First-principles data

| compound | symmetry | case | method | remark | result | experimental value |
|---|---|---|---|---|---|---|
| cubic Ta(110) on top of hexagonal AlN(10-10) | - | - | r²SCAN+rVV10 | - | d_min (film–substrate) 2.17 Å; dipole potential step across the interface 1.18 eV | - |
| Pt2 Se3 Tl1 | P-3m1, trigonal | - | DFT (r2SCAN) | - | electric field gradient V_zz at Tl -16.0 ×10²¹ V/m²; Tl-site field-gradient asymmetry parameter 0.00; electric field gradient V_zz at Se -11.1 ×10²¹ V/m²; Se-site field-gradient asymmetry parameter 0.02 | - |
| Pd4 Si6 Y5 | Immm, orthorhombic | - | DFT (r2SCAN) | - | mean Bader charge on yttrium atoms 1.67 e; mean Bader charge on palladium atoms -0.98 e; mean Bader charge on silicon atoms -0.73 e | - |
| B2 MnPd | Pm-3m | -2.4% biaxial strain in the (001) plane | DFT (r2SCAN) | not the ground state | cell volume per atom 15.1 A^3/atom | unstrained MnPd (Pm-3m): volume 15.63 Å³/atom (diffraction) |
| BiGaTe | Cm | As on Te's site, site 2a at 0.25 0 0.68, in the growth that favours it most | r²SCAN+rVV10 with HSE06 band edges | - | formation energy at the VBM for charge state 0 1.13 eV; formation energy at the VBM for charge state -1 1.24 eV | - |
| MgAl₂(PO₄)₂(OH)₂·8H₂O | P-1, triclinic | - | r²SCAN shifted to the HSE06 gap | - | n(0) 1.53; high-frequency dielectric constant 2.34; refractive index at 589 nm 1.54; static electronic birefringence 0.019; optical birefringence at 589 nm 0.019; Abbe coefficient 92 | refractive index 1.543 (gordonite, at 589 nm) |
| CaOF | C2/m | - | hybrid DFT (HSE06) | - | a-axis lattice constant 6.430 Å; b-axis length 3.926 Å; unit-cell parameter c 6.331 Å; calculated density 3.150 g/cm³; average nearest-neighbour interatomic distance 2.051 Å; angle between the a and c axes of the conventional cell 97.95 ° | - |
| Ac2 K3 O6 Tl1 | C2/m, monoclinic | - | DFT (r2SCAN) | - | mean Bader charge on potassium atoms 0.81 e; mean Bader charge on thallium atoms 1.42 e; mean Bader charge on actinium atoms 2.19 e; mean Bader charge on oxygen atoms -1.37 e | - |
| S5 U2 Zr1 | Pnma, orthorhombic | 600 K | DFT (r2SCAN) | - | cubic-to-harmonic force ratio in percent at classical thermal displacements 24; percent of heat-carrying phonon scattering due to four-phonon processes 8; tunnelling contribution as a percentage of thermal conductivity 18 | - |
| Ba1 O6 V2 | C222, orthorhombic | O vacancy (Vac_O), at fractional coordinates (0.17, 0.0, 0.7), position 8l | r²SCAN with HSE06 band edges | further charges may be stable | (+/2+) thermodynamic transition level above the valence band edge 2.93 eV; (+/2+) thermodynamic transition level below the conduction band edge 1.41 eV | - |
| Cd2 Se1 Te1 | P-4m2, tetragonal | H at an interstitial site (Hᵢ), growth conditions giving the lowest defect formation energy | r²SCAN+rVV10 with HSE06 band edges | - | formation energy at the VBM for charge state +1 0.76 eV; formation energy at the VBM for charge state -1 3.17 eV | - |
| S6 Sc3 Y2 | C2/m, monoclinic | - | DFT (r2SCAN) | - | absorption cross section per unit volume of a small sphere in water from 400 to 700 nm 15 μm²/μm³; absorption cross section per unit volume of a small sphere in water from 700 to 1350 nm 28 μm²/μm³ | - |
| Al1 Ca2 Nb1 O6 | R-3, rhombohedral | - | DFT (r2SCAN) | - | E_form -3.28 eV atom⁻¹ | - |
| Mn2 Sb1 Se6 Tl2 | C2/m, monoclinic | - | r²SCAN+rVV10 | - | electronic density of states N(E_F) with SO coupling 0.37 per eV per atom | - |
| H2 O6 P2 Th1 | P-3m1, trigonal | - | r²SCAN+rVV10 | - | magnitude of the H quadrupole coupling constant 0.119 MHz; highest nuclear quadrupole resonance frequency of hydrogen 0.089 MHz; electric field gradient V_zz at P -2.41 ×10²¹ V/m²; P-site field-gradient asymmetry parameter 0.00; electric field gradient V_zz at O 8.22 ×10²¹ V/m²; O-site field-gradient asymmetry parameter 0.09 | - |
| Br1 Sb1 Sr2 (11-20) | R-3m, rhombohedral | slab thickness = 4.7 Å | hybrid DFT (HSE06) | - | surface energy γ 0.48 J m-2 | - |
| CmSBr | Pmmn, orthorhombic | - | hybrid DFT (HSE06) | - | calculated minimum vertical gap between the valence and conduction bands 3.60 eV | - |
| Yb2MgS4 | Fd-3m | (110) surface, ending in YbS2 over YbMgS2, from the bulk band edges | DFT (r2SCAN) | - | surface ionization potential 5.17 eV | - |
| Cu2 Sc3 Zn3 | P-62m, hexagonal | - | DFT (r2SCAN) | - | ħω_p (intraband, unscreened) 4.26 eV; smallest principal Drude plasma energy ħω_p 2.88 eV; energy of the lowest plasmon mode 13.29 eV; quasi-static Q_LSPR (−ε_1/ε_2) at 633 nm 0.38; solar absorptance of an opaque sample 36 %; VLT (10 nm film) 28 % | - |
| O1 Zn1 | - | vacancy–Na complex (V_Zn–Na_Zn) | hybrid DFT (HSE06) | the host may rearrange around Na_Zn–v_Zn(0); a level of Na_Zn may be missing | binding energy for Na_Zn (q = -1) + V_Zn (q = +1) -> (Na_Zn–V_Zn) (q = 0) (positive = bound) 1.34 eV | - |
| Ca2MgPd2Ga5 | P4/mbm | - | DFT (r2SCAN) | - | CIELAB lightness 85; color coordinate a* -2; b* 3; CIELAB chroma C* 3 | - |
| Au1 O8 Rb1 S2 | C2/m, monoclinic | - | DFT (r2SCAN) | - | cell volume per atom 14.5 A^3/atom | Au1 O8 Rb1 S2 (P-1): volume 14.54 Å³/atom (diffraction) |
| Ge3 Ir1 Ni4 Y2 | P-4m2, tetragonal | - | DFT (r2SCAN) | - | imaginary part of the interband dielectric function at 0.5 eV 78; imaginary part of the interband dielectric function at 0.75 eV 41; imaginary part of the interband dielectric function at 1 eV 29; imaginary part of the interband dielectric function at 1.25 eV 23; imaginary part of the interband dielectric function at 1.5 eV 21; imaginary part of the interband dielectric function at 2 eV 18 | - |
| At3 Sr1 | P2₁/m, monoclinic | - | r²SCAN+rVV10 | - | spectral width of the indefinite-permittivity range 2.63 eV; avg. Im ε_inter for λ from 800 to 2500 nm 0.06 | - |